Simulation summary

According to r2SCAN+rVV10 with HSE06 band edges, P63/mmc Ti(0001) on Fm-3m SrO(100) (remark: this method failed a lab check: a barrier's change between two metals on one substrate) has an electron barrier of 0.330 eV and a hole barrier of 4.44 eV.

According to r2SCAN+SOC, positive charge carriers (holes) in In2SiTe (No. 122) (remark: The undoped crystal's own electrons and holes change the coefficient by 10 μV/K or more up to 10¹⁸ per cm³ at 900 K, and the second set's often at heavier doping and lower temperature too. Those values hang on the gap, and on giving electrons and holes the same relaxation time. r2SCAN usually makes a gap too narrow. HSE06 gives these bands a gap of 0.98 eV) has a highest power factor over relaxation time (with a coefficient of at least 100 microvolt per K, 300 K) of 6.5 ×10¹⁰ W/(m K² s) and a highest power factor over relaxation time (with a coefficient of at least 100 microvolt per K, 600 K) of 24 ×10¹⁰ W/(m K² s).

According to MACE-MPA-0 (machine-learned potential), Mg5STe4 (R3m) has a shear modulus (Hill average) of 13.56 GPa, a Young's modulus (Hill average) of 36.66 GPa, an elastic constant C11 of 63.71 GPa, an elastic constant C12 of 32.96 GPa, an elastic constant C13 of 26.81 GPa and an elastic constant C33 of 70.29 GPa.

At the r²SCAN level, Ti4AgC3 (P63/mmc) shows a unscreened plasma energy of free electrons of 2.80 eV, a lowest plasmon of 11.86 eV, a sunlight absorbed by an opaque piece of 46 %, a daylight through a 10 nm film of 30 %, a width of hyperbolic range of 0.00 eV and a mean interband ε2 from 800 to 2500 nm of 39.

At the DFT-LDA level, Sc3Se (Cmcm) shows a density of states within about 0.4 eV of the Fermi level of 1.116 states/eV per atom.

At the r²SCAN level, KEuPdO3 (No. 12) (remark: may be too low, without LO-TO splitting) shows a highest phonon frequency of 724 cm-1.

According to r2SCANh, TiSe2 (P21/c) has a volume of 21 Å³/atom. In the lab, TiSe2 (P-3m1) shows a volume of 21.80 Å³/atom (diffraction).

At the r2SCAN shifted to the HSE06 gap level, Ba4YCuW2O12 (No. 123) shows a calculated onset above band gap of 1.02 eV, an onset of direct absorption at 10 per μm of 3.10 eV, a direct absorption at 589 nm of 0.0091 per μm and an efficiency of an ideal solar cell 0.5 μm thick by direct absorption of 6.6 %.